Simulation summary

TaMn4GaAl2 [I4/mmm] by r²SCAN → calculated density 7.46 g/cc, energy relative to competing phases 58 meV atom⁻¹, cohesive energy 4.07 eV/atom, DOS at E_F 0.24 per eV per atom
CsBiGe2O6 [Pm] by r2SCAN, of the electrons alone, at long wavelengths → refr. index 1.837, optical anisotropy Δn 0.209
TaWMoP3 [P3m1] by PET-OMat-S (machine-learned potential) → formation energy from the elements -0.66 eV/atom
KPb2 [Fd-3m] by PBEsol with the coupling to phonons → Sommerfeld coefficient 6.00 mJ/(mol K²)
MnPdF5 [C2/c] by r2SCAN+U fit to orders, Monte Carlo → antiferromagnetic ordering temperature T_N by total-energy mapping 147 K
Ce3B12N2 [I4/mmm] by r²SCAN → calculated density 5.14 g/cc, energy relative to competing phases 84 meV atom⁻¹, cohesive energy 6.40 eV/atom, DOS at E_F 0.26 per eV per atom
TaVO5 [Pm], using the TaNbO5 cell parameters by PBE → calculated E_gap 0.49 eV
AuCl [P42/ncm] by vdW-DF-cx → net magnetization 0.00 μB/atom
Sc3RhO6 [R-3] by r2SCAN+rVV10 → mean atomic volume 11.5 Å3/atom
LaB6 [Pm-3m] by PBEsol → formation energy from the elements -0.56 eV/atom [expt.: formation enthalpy = -400 kJ/mol (cubic hexaboride)]
LaIr4B4 [P42/n] by PBE → calculated density 13.25 g/cc, cohesive energy 7.08 eV/atom, DOS at E_F 0.27 per eV per atom
KDy2NiO5 [Pnma] by r2SCAN+U (remark: 4f moments left out; the magnetic order is undecided) → site magnetic moment (max.) 0.93 μ_B, μ_0M 0.10 T, lowest energy among non-FM spin configurations, referenced to FM 0.0 meV per magnetic atom
Ba2PdAu [Pmn21] by r²SCAN → calculated E_gap 0.00 eV
HfMoO4(TeO3) [P21/m] by r2SCAN+D4 → calculated density 5.08 g/cc, energy relative to competing phases 25 meV atom⁻¹
K3Li(NO3)4 [R3] by r2SCANh → mean atomic volume 15.8 Å3/atom
CaHo3Ni4B16 [I4mm] by r²SCAN (remark: 4f moments left out) → net magnetization 0.00 μB/atom
oxyvanite (V3O5) by r2SCAN+U → calculated density 4.72 g/cc, energy relative to competing phases 21 meV atom⁻¹, DOS at E_F 0.12 per eV per atom [expt.: V3O5 (P2/c): density = 4.73 g/cm³]
skutterudite IrSb3 by r²SCAN → net magnetization 0.00 μB/atom
GaBAs2 [P-4m2], -2.4% biaxial strain in the (001) plane by LDA (VWN) (remark: doubtful: the gap is so narrow that the bands may be crossed or inverted) → calculated direct gap E_g,dir 0.629 eV
zinc-blende CdTe [F-43m], +0.5% (001) biaxial strain by PET-MAD-S 1.6+D3(BJ) (machine-learned potential) → mean atomic volume 34.6 Å3/atom [expt.: unstrained CdTe (F-43m): volume = 34.01 Å³/atom (diffraction)]
K4IBr3 [Pm-3m] by PBE → formation energy referenced to the Fm-3m phases of KI and KBr 13.21 meV atom⁻¹
CrGeTe3 [R-3] by PBE → net magnetization 0.60 μB/atom [expt.: net moment = 0.6 μB/atom (roughly, at 2 K, by SQUID magnetometry, on a single crystal)]
Li2MnSiS4 [I-4] by r²SCAN → formation energy from the elements -1.20 eV/atom
Mg2Pd5Ga3 [R-3m] by PBEsol → calculated density 8.95 g/cc, DOS at E_F 0.39 per eV per atom
gamma-Li3AsO4 [Pnma], -0.75% biaxial strain in the (001) plane by PBE (remark: doubtful) → hole eff. mass (directional harmonic avg.) 3.572 m_e
RbBaBr3 [Pnma] by r²SCAN → calculated density 3.96 g/cc, cohesive energy 3.67 eV/atom
LiZnN(110) surface [F-43m], d_slab = 6.9 Å by HSE06@PBE → calculated direct gap E_g,dir 1.536 eV [expt.: bulk LiZnN (F-43m): band gap = 1.91 eV (at an unstated temperature)]
HfVB2 [P4/mmm] by r²SCAN → minimum optical phonon frequency ω_min at the Γ point (imaginary modes negative) 192.1 cm-1, phonon-limited basal-plane resistivity at 300 K 9.761 μΩ-cm, phonon-induced electrical resistivity in the c direction at 300 K 10.29 μΩ-cm, electron-phonon coupling constant λ 0.366, average distance an electron travels between collisions at 300 K 9.841 nm
MgNbSn [P4/nmm] by PBE → net magnetization 0.00 μB/atom
YTe [P63/mmc] by PBE → calculated density 6.06 g/cc, cohesive energy 4.64 eV/atom, DOS at E_F 0.76 per eV per atom
KAgCrO4 [P63] by HSE06 → calculated E_g (direct) 3.55 eV
AlBNP [R3m], sheared by +4.5% between the [1-100] and [0001] axes by PBE0@PBE → calculated E_gap 1.89 eV